DFT results

compound	space group	case	lab value	method	volume per atom [Å3/atom]
hexagonal titanium diboride	-	-	volume = 8.59 Å³/atom (diffraction)	DFT-r2SCAN	8.5
rhombohedral Ti<sub>4</sub>CN<sub>3</sub>	#166	-	-	DFT-r2SCAN	9.6
trigonal InGaN<sub>2</sub>	#156	-	-	vdW-DF-C09	13.8
monoclinic BiSb<sub>3</sub>Te<sub>6</sub>	#15	-	-	MACE-MPA-0 (machine-learned potential)	33.0
ilmenite-type zinc metagermanate	-	+1.2% biaxial strain in the (0001) plane	-	rigid-ion Morse (force field)	9.9
monoclinic Au<sub>6</sub>Sn<sub>5</sub>	#15	+0.75% biaxial strain in the (001) plane	-	DFT-PBEsol	22.1
orthorhombic BaPtGaSnGe	#38	2 + 2 superlattice	-	DFT-PBEsol	22.9
trigonal Zr<sub>6</sub>N	#162	-	-	DFT-r2SCAN	20.7